η-Mn₃N₂, -1.5% (001) biaxial strain; DFT-r2SCAN; density of states within about 0.4 eV of the Fermi level: 0.336 states/eV per atom; highest zone-centre vibration of the computed cell: 618.6 cm⁻¹; largest spin moment on one atom: 3.451 μB; energy relative to the unstrained cell: 4.918 meV/atom [measured: unstrained Mn3N2 (I4/mmm): ordered moment = 3.4 μB (for Mn, 11 K, neutron powder diffraction)]
TlYSiS₄ (space group P2₁/m); r²SCAN+rVV10; electron effective mass: 0.92 m_e
W2O3(PO4)2 (space group P21/m); DFT-r2SCAN; energy above hull: 5 meV/atom; cohesive energy: 5.90 eV/atom; density: 5.21 g/cm³; formation energy with spin-orbit coupling: -2.298 eV/atom
Heusler Co₂FeSn (space group Fm3̄m); r²SCAN, from the optical spectrum; plasma energy of the free electrons: 6.06 eV
MgSbSe₂I (space group C2/m), +1.6% [100] uniaxial strain; DFT-PBEsol; energy relative to the unstrained cell: 0.869 meV/atom; uniaxial stress, positive in tension: 0.645 GPa
ordered TiGe₁.₅Si₀.₅ (space group C222₁); DFT-r2SCAN; rms displacement at 298 K (Si, a): 0.079 Å; rms displacement at 298 K (Si, b): 0.086 Å; rms displacement at 298 K (Si, c): 0.068 Å
Ag₂ZnGeS₄ (space group I4̄2m); PET-OMat-S (machine-learned potential); lowest optical phonon at the zone centre (negative if imaginary): 48.92 cm⁻¹
ScNiP (space group Pnma); DFT-HSE06; calculated band gap: 0.00 eV
2H-BaNiO₃, -1% [0001] uniaxial strain; DFT-HSE06; lowest optical phonon at the zone centre (negative if imaginary): 25.73 cm⁻¹
AgIn6Bi (space group P4/mmm); MS0; density of states within about 0.2 eV of the Fermi level: 0.408 states/eV per atom
Zr3PtNiCuAl3 (space group P-6); WC (remark: doubtful: it includes the strain energy of another functional's geometry); formation energy: -0.74 eV/atom
rhombohedral BaTiO₃, -0.8% (112̄0) biaxial strain; DFT (LDA); volume: 12.3 Å³/atom [measured: unstrained BaTiO3 (R3m): volume = 12.84 Å³/atom (diffraction)]
HfZrO4 (space group Pc), Si on Hf's site next to Ta on Hf's site, an ordered alloy; DFT-HSE06 (remark: some electrons of Si_Hf–Ta_Hf(-2) may be the host's own); metastable transition level above valence band (-2/-3): 5.34 eV; metastable transition level below conduction band (-2/-3): 0.25 eV
La₆PdAu₂ (space group P2₁/c); DFT-r2SCAN; net spin moment (with spin-orbit coupling): 1.25 μB per formula unit
FeCoPt₂ (space group I4/mmm); r²SCAN with spin–orbit coupling; magnetic anisotropy constant: 9.88 MJ/m³; magnetic anisotropy energy: 1.7 meV per magnetic atom; magnetic anisotropy field: 20 T; magnetic hardness parameter: 2.77; bound on the energy product: 321 kJ/m³; spin magnetisation: 1.27 T
BaLaAgSe₂S (space group Cmcm), sulfur monovacancy; r²SCAN+rVV10 with HSE06 band edges (remark: further charges may be stable); emission width at 300 K (electron capture at charge +2): 0.35 eV
MoW3S7Te (space group P3m1); PBEsol+DMFT; largest lasting moment of a d shell in the paramagnet: 0.000 μB; largest instantaneous moment of a d shell: 1.730 μB
CoIr (space group Cm); DFT-r2SCAN; resistivity times mean free path along worst axis: 11.9 ×10⁻¹⁶ Ω m²; spin polarisation of current: -7 %
CuGaSi₂O₆ (space group C2/c); DFT-HSE06; formation energy: -2.28 eV/atom
Y₄PtSe₃ (space group Cmmm); DFT-r2SCAN; interband ε2 (0.5 eV): 47; interband ε2 (0.75 eV): 29; interband ε2 (1 eV): 14; interband ε2 (1.25 eV): 8.2; interband ε2 (1.5 eV): 5.8; interband ε2 (2 eV): 4.3
mullite-type Al₅O₆(BO₃), n-type carriers; r²SCAN with spin–orbit coupling; Seebeck coefficient at 900 K (doping 1e+18 per cm³): -546 μV/K; Seebeck coefficient at 900 K (doping 1e+19 per cm³): -350 μV/K; Seebeck coefficient at 900 K (doping 1e+20 per cm³): -166 μV/K
Ho₃GaO₆ (space group Cmc2₁); DFT-r2SCAN; rms displacement along one axis at 298 K (Ho): 0.062 Å; rms displacement along one axis at 298 K (Ga): 0.066 Å; rms displacement along one axis at 298 K (O): 0.075 Å
YRhPd₂B (space group P4/mmm); DFT-r2SCAN; shear modulus: 25.1 GPa; Young's modulus: 71.8 GPa; Poisson ratio: 0.43; density: 9.01 g/cm³; hydrostatic bulk modulus: 167 GPa; universal anisotropy index: 4.9
C15H16N4O (space group P-1); r²SCAN+rVV10; formation energy: -0.07 eV/atom